When LiAuS (#63) is calculated with HSE06, the formation energy per atom is -0.8 eV/atom.
We ran HSE06 + SOC on the interface of InP0.6875As0.3125 with InP0.5As0.5 grown on GaAs0.25Sb0.75(001) and found that its CBO (second layer relative to the first layer) is -0.080 eV, its VBO (first layer relative to the second layer) is -0.056 eV, its computed band gap Eg of the first layer is 0.937 eV and its computed band gap Eg of the second layer is 0.801 eV.
When CrMn (#221) is calculated with r2SCAN, the G is 60.8 GPa, the elastic modulus (E) is 147 GPa, the Poisson ratio is 0.21, the ρ_calc is 6.30 g cm⁻³, the bulk modulus B is 84.2 GPa and the elastic anisotropy index Aᵁ is 1.4.
When ordered Mg0.75Zn0.25O (#129) is calculated with PBEsol, the formation energy per atom is -2.5 eV/atom.
We ran r2SCAN+rVV10 on BiSn3Te4 (#166) (remark: elastically unstable) and found that its C11 is 60.9 GPa, its C12 is 48.3 GPa, its C13 is 38.1 GPa, its C33 is 58.9 GPa, its C44 is 25.4 GPa and its C14 is -17.2 GPa.
We ran r2SCAN on FeUSe3 (#63) and found that its electron effective mass along [010] is 8.1 m0, its me* along a is 10 m0 and its electron effective mass me* along the c direction is 11 m0.
When the ScPd/O-terminated diamond(110) contact is calculated with r2SCAN, the interfacial energy per unit area (γ_int) is -2.48 J/m^2.
When MgBeO2 (#156) is calculated with r2SCAN, the formation energy per atom is -2.8 eV/atom.
When Y5AgS4 (#12) is calculated with r2SCAN, the C46 is -19.0 GPa.
We ran r2SCAN on Pt9Zn2Sb (#123) and found that its σ_abs/V for a small spherical nanoparticle in water at λ = 400–700 nm is 10 μm²/μm³ and its σ_abs/V for a small spherical nanoparticle in water at λ = 700–1350 nm is 2.9 μm²/μm³.
When Na2MgSc2Te5 (#156) is calculated with r2SCAN+rVV10, the formation energy per atom is -1.3 eV/atom.
When CoC6H2O4N2·4H2O (#15) is calculated with r2SCAN+rVV10, the ρ_calc is 2.01 g cm⁻³, the energy relative to competing phases is 139 meV/atom and the E_coh is 4.72 eV/atom.
When TeO2 (#19) is calculated with PBEsol, the frequency of the lowest Γ-point optical mode (negative values denote imaginary frequencies) is 56.38 cm-1, the average lattice thermal conductivity at 300 K is 2.238 W/m-K and the κl,avg (300 K, no isotope scattering) is 2.246 W/m-K. Measurements on TeO2 (paratellurite, P41212) find a thermal conductivity of 3 W/(m K) (single crystal).
We ran r2SCAN on a Ta5B6(111) slab (#65) and found that its surface energy σ is 3.0 J/m^2.
When RbBeI3 (#12) is calculated with r2SCAN+rVV10 shifted to the HSE06 gap, the energy at which direct absorption first reaches 1 per micrometre is 5.18 eV, the computed offset of the absorption onset above the band gap is 0.20 eV, the energy at which direct absorption first reaches 10 per micrometre is 5.43 eV, the direct-transition absorption coefficient α(589 nm) is 0.00 per μm and the ideal solar cell efficiency for a 0.5 μm thick absorber with direct absorption only is 0.0 %.
We ran HSE06 on wolframite-type GaTaO4 (-1.2% (001) biaxial strain) and found that its computed energy band gap is 5.2 eV. In the lab, unstrained GaTaO4 (P2/c) shows a band gap of 4.61 eV (powder, diffuse reflectance).
When conduction electrons in Cd4OS3 (#31) is calculated with HSE06 + SOC, the maximum power factor per unit relaxation time (PF/τ) at 300 K is 1.6 ×10¹⁰ W/(m K² s), the maximum power factor per unit relaxation time (PF/τ) at 600 K is 4.5 ×10¹⁰ W/(m K² s) and the maximum power factor per unit relaxation time (PF/τ) at 900 K is 8.1 ×10¹⁰ W/(m K² s).
We ran MACE-MPA-0 (machine-learned potential) on MnCr4Ir4 (#44) (remark: not the ground state) and found that its incompressibility is 179 GPa.
We ran r2SCAN on huntite-type YGa3(BO3)4 (temp. 300 K) and found that its 100 × F_cubic/F_harmonic at classical thermal displacements is 12, its % of heat-carrying phonon scattering from 4ph processes is 17 and its percentage of κ_lat carried by phonon coherences is 11.
When a randomly mixed alloy of Si0.033Mo0.967Te2 (#194) is calculated with r2SCAN+rVV10, the alloy mixing energy E_mix is 17.3 meV/atom, the Ω (regular solution model) is 1.606 eV per shared site, the ρ_calc is 7.50 g cm⁻³ and the volume in excess of the Vegard's law prediction is 0.2 %.
When In3Se4 (#12) is calculated with r2SCAN+rVV10, the n(In 5s) per atom summed over filled states is 1.1, the occupied In 5s band centre relative to EF is -5.86 eV, the n(In 5p) per atom summed over filled states is 1.5, the n(Se 4p) per atom summed over filled states is 4.5 and the occupied Se 4p band centre relative to EF is -3.38 eV.
We ran HSE06 on interstitial Ti in amorphous HfO2 (mean over sites) (remark: this method failed its lab check; a learned potential made the glass) and found that its U_eff (q = +3) is 1.09 eV, its U_eff (q = +2) is 0.57 eV and its U_eff (q = +1) is 0.25 eV.
We ran r2SCAN on the neutral barium vacancy in Ba2Ir3O9 (#197) (barium-rich environment) and found that its defect formation enthalpy ΔHf is 7.2 eV.
When Mg4Pt3AuGa2 (C2) is calculated with r2SCAN, the average distance from Ga to its 4 nearest neighbors is 2.511 angstrom.
We ran r2SCAN on CeZn5 (#191) and found that its plasma frequency is 3.70 eV, its root-mean-square Fermi velocity is 4.91 ×10⁵ m/s, its ρ0 × λ is 19.2 ×10⁻¹⁶ Ω m², its minimum plasma frequency is 3.32 eV, its maximum plasma frequency is 4.35 eV and its resistivity–mean free path product along the best axis is 14.0 ×10⁻¹⁶ Ω m².
When ScNiSn (F-43m) is calculated with HSE06, the frequency of the lowest Γ-point optical mode (negative values denote imaginary frequencies) is 161.7 cm-1.
When Sc3As2S (#194) (spin-orbit: if heavy) is calculated with phonons alone in r2SCAN, at 300 K, the intrinsic (phonon-limited) resistivity ρ at 300 K is 24.47 uOhm cm and the r2SCAN electron mean free path at 300 K, including any spin-orbit correction is 10.2 nm.
We ran HSE06 on Ca2PtRhO6 (#12) and found that its computed minimum direct band gap is 1.57 eV.
When Li5NiCl8 (#65) is calculated with r2SCAN+U, the net magnetic moment μ is 0.1 μ_B/atom.
We ran r2SCAN+rVV10 on Ibam Ti6Ge5(010) on Pnma GdGaO3(100) and found that its minimum interfacial distance is 1.86 angstrom and its potential step due to the interface dipole is 0.21 eV.
When the arsenic vacancy in Cd2GeSiAs4 (#82) is calculated with r2SCAN+rVV10 with HSE06 band edges, the (+/-) CTL above the VBM is 0.28 eV and the (+/-) CTL below the CBM is 0.73 eV.
We ran PBEsol+DMFT on Sc2MnCuSi4 (#38) and found that its largest persistent d-electron local moment in the paramagnet is 0.443 Bohr magnetons, its max. instantaneous d moment is 1.923 Bohr magnetons and its m*/m_band is 1.248.